{"compound": "Ti3O (titanium oxide)", "space_group": "R32, no. 155", "system": "P = 6 GPa", "method": "PET-MAD-S 1.6 (machine-learned potential)", "atomic volume [Å^3/atom]": 13.1, "measured": "Ti3O (P-31c) at ambient pressure: volume 13.72 Å³/atom (diffraction)"}
{"compound": "Mg3Ru2ZnSn3 intermetallic", "space_group": "P-62m, no. 189", "method": "r2SCAN", "real part of the dielectric function at 633 nm": 6.7, "imaginary part of the dielectric constant at a wavelength of 633 nm": 19}
{"compound": "LiNbO3-type TiFeO3", "method": "r2SCAN", "atomic volume [Å^3/atom]": 10.3, "measured": "TiFeO3 (R-3): volume 10.53 Å³/atom (diffraction)"}
{"compound": "Sc3Pt2Au intermetallic", "space_group": "P4/mmm, no. 123", "method": "r2SCAN", "B0 [GPa]": 138}
{"compound": "Ti2VO5(OH)", "space_group": "P21/c", "method": "r²SCAN+U", "shear modulus G [GPa]": 80.8, "E [GPa]": 209, "Poisson's ratio": 0.29, "theoretical density [g/cc]": 4.15, "B [GPa]": 163, "AU": 0.57}
{"compound": "KTe2O6", "space_group": "C2/m, no. 12", "method": "r2SCAN", "formation energy relative to the convex hull [meV/atom]": 0.0, "cohesive energy [eV/atom]": 3.76, "theoretical density [g/cc]": 4.94, "formation energy with SOC [eV/atom]": -1.248}
{"compound": "Ca2NiCu intermetallic", "space_group": "R3m, no. 160", "method": "mBEEF", "remark": "doubtful", "mean Fermi speed [10⁵ m/s]": 4.198}
{"compound": "LiSr2InGe2 (lithium strontium indium germanide)", "space_group": "Pnma, no. 62", "method": "r2SCAN", "N(EF) [per eV per atom]": 0.009}